Task: estimate the r²SCAN result for hexagonal InTm2 in P6_3/mmc.
Answer: width of hyperbolic range 0.00 eV and mean interband ε2 from 800 to 2500 nm 25

Task: estimate the r²SCAN+rVV10 with HSE06 band edges result for a selenium-site vacancy (V_Se) in rhombohedral Se8Sn3Te in R-3m (18h site at (0.16, 0.84, 0.08), under the most favorable growth conditions for the defect) (remark: further charges may be stable).
Answer: formation energy with Fermi level at valence band top (charge +2) 0.67 eV, formation energy with Fermi level at valence band top (charge +1) 0.93 eV and formation energy with Fermi level at valence band top (charge 0) 1.22 eV

Q: What does r²SCAN+SOC give for orthorhombic antimony trisulfide?
A: The undoped Seebeck coefficient (900 K) is -426 μV/K.

Q: What does r²SCAN give for orthorhombic Mn3Sc2 in Cmce?
A: The electrons per atom (filled shells, Sc 3d) is 1.9, the band centre from the Fermi level (filled shells, Sc 3d) is -1.42 eV, the electrons per atom (filled shells, Mn 3d) is 5.7 and the band centre from the Fermi level (filled shells, Mn 3d) is -2.97 eV.

Q: What does HSE06 give for tetragonal AlCoRuTa in P4mm?
A: The density of states within about 0.2 eV of the Fermi level is 0.330 states/eV per atom and the mean Fermi velocity is 4.420 10⁵ m/s.

Task: estimate the r²SCAN+U result for monoclinic F5Li2Mn in C2/c.
Answer: percent change of axes for 1 percent of volume (a) 0.53, percent change of axes for 1 percent of volume (b) 0.17 and percent change of axes for 1 percent of volume (c) 0.35

Task: estimate the r²SCAN result for the (001) surface of ThCo2Sn2 in P4/nmm (ending in Co over 2 Sn and, on the other side, ending in Th over Sn).
Answer: mean surface energy 1.32 J/m² and mean tensile surface stress averaged over directions -1.0 N/m

Q: What does r²SCAN give for tetragonal Ag6MgSb in P4/mmm?
A: The states at the Fermi level is 0.32 per eV per atom.

Q: What does r²SCAN give for hexagonal Ge3Pr2Zn6 in P-62m?
A: The percent change of axes for 1 percent of volume (a) is 0.31 and the percent change of axes for 1 percent of volume (c) is 0.37.

Task: estimate the r²SCAN+rVV10 result for SrAg2SnSeS3 in P1 (at 300 K).
Answer: frequency below which heat is carried in 100 nm grains (50%) 31 cm-1 and frequency below which heat is carried in 100 nm grains (90%) 111 cm-1

Task: estimate the r²SCAN result for cubic F8RaSr3 in Pm-3m.
Answer: nearest neighbours (Sr–F) 2.54 Å and nearest neighbours (Ra–F) 2.68 Å

Q: What does r²SCAN+SOC give for orthorhombic PtSiZr in Pnma (uniaxial strain ∥ [100]: +3.6%)?
A: The volume is 16.6 Å³ per atom.
When unstrained PtSiZr (Pnma) is measured, the volume is 16.17 Å³/atom (295 K, diffraction).

Q: What does PET-MAD-S 1.6 (machine-learned potential) give for orthorhombic ordered Cd0.5Mg0.5S0.25Se0.75 in Amm2?
A: The volume is 26.6 Å³ per atom.

Q: What does r²SCAN give for rhombohedral B4O12SrY3 in R32?
A: The mean Bader charge (Sr) is 1.69 e, the mean Bader charge (Y) is 2.32 e, the mean Bader charge (B) is 2.42 e and the mean Bader charge (O) is -1.53 e.

Q: What does r²SCAN+rVV10 shifted to the HSE06 gap give for monoclinic C6H4BrNO2 in P2_1/c?
A: The refractive index at 589 nm (at 29° from a) is 1.57, the refractive index at 589 nm (at 34° from c) is 1.96 and the refractive index at 589 nm (along b) is 2.05.

Q: What does PBEsol give for rhombohedral Cu2LaNi in R3m?
A: The bulk modulus is 91 GPa.

Task: estimate the HSE06 result for the (11-20) surface plane of ternary skutterudite Ge3Rh2Se3 in R-3 (Se termination above Ge2Se2, from the bulk band edges).
Answer: surface electron affinity 3.92 eV

Q: What does r²SCAN+rVV10 give for the (2 1 3) surface plane of tetragonal As3In4Se in I-42m?
A: The surface energy is 0.50 J/m².

Q: What does r²SCAN give for orthorhombic F6GaKMg in Imma?
A: The electron density of states mass is 0.58 m_e, the effective density of conduction states at 300 K is 1.1e+19 per cm³, the distance to the next conduction band is 3.00 eV, the hole mass is 6.6 m_e, the hole density of states mass is 10 m_e and the effective density of valence states at 300 K is 8.5e+20 per cm³.

Task: estimate the r²SCAN result for tetragonal Ag2HgSe4Si in I-42m.
Answer: density 6.11 g/cm³, energy above competing phases 15 meV/atom and cohesive energy 2.94 eV/atom

Q: What does r²SCAN+SOC give for Ra2MnSi2O7 in P-421m?
A: The magnetic anisotropy constant is -0.023 MJ/m³ and the magnetic anisotropy energy is -0.028 meV per magnetic atom.

Q: What does r²SCAN+rVV10 with HSE06 band edges give for a magnesium-for-aluminum substitution (Mg_Al) in monoclinic Al4Se7Sn in Pc (2a (0.5, 0.07, 0.0), allowed μi giving the lowest defect ΔHf)?
A: The formation energy with Fermi level in mid gap is 0.27 eV.

Task: estimate the HSE06 result for the Si 2p3/2 level in α-zirconium monosilicide in Pnma.
Answer: binding energy from the Fermi level 99.13 eV

Q: What does HSE06+SOC give for conduction electrons in tetragonal AgCuSiTe4Zn in I-4?
A: The highest power factor over relaxation time (300 K) is 5.5 ×10¹⁰ W/(m K² s), the highest power factor over relaxation time (600 K) is 15 ×10¹⁰ W/(m K² s) and the highest power factor over relaxation time (900 K) is 28 ×10¹⁰ W/(m K² s).

Q: What does r²SCAN+rVV10 give for triclinic C30H26Cu3N4O10 in P-1?
A: The elastic constant (C24) is 1.1 GPa, the elastic constant (C25) is -1.7 GPa, the elastic constant (C26) is -0.3 GPa, the elastic constant (C34) is -2.1 GPa, the elastic constant (C35) is -0.1 GPa and the elastic constant (C36) is -1.6 GPa.

Task: estimate the HSE06 result for Ag2SCl6 in C2/m (remark: without LO-TO splitting).
Answer: highest zone-center phonon frequency 306 cm⁻¹

Task: estimate the HSE06 result for La2MgGeO6 in R-3.
Answer: calculated band gap 5.99 eV

Task: estimate the r²SCAN result for hexagonal BeLiSb in P6_3mc.
Answer: electron Frohlich coupling 0.354, electron polaron binding 14 meV, electron polaron mass 0.38 m_e, hole Frohlich coupling 0.257, hole polaron binding 10 meV and hole polaron mass 0.23 m_e

Task: estimate the r²SCAN result for bcc rubidium.
Answer: superconducting temperature at other mu star (0.10) 0.00 K and superconducting temperature at other mu star (0.16) 0.00 K

Q: What does r²SCAN give for rhombohedral CSc8Se3Te3 in R-3m?
A: The wavelength (dip in reflectance) is 460 nm and the reflectance (dip in reflectance) is 23 %.

Task: estimate the r²SCAN result for the (01-15) surface plane of rhombohedral Co3MnY2 in R-3m.
Answer: work function 3.37 eV

Q: What does r²SCAN give for Fe5AlSi4 in P4/mmm?
A: The calculated band gap is 0.00 eV.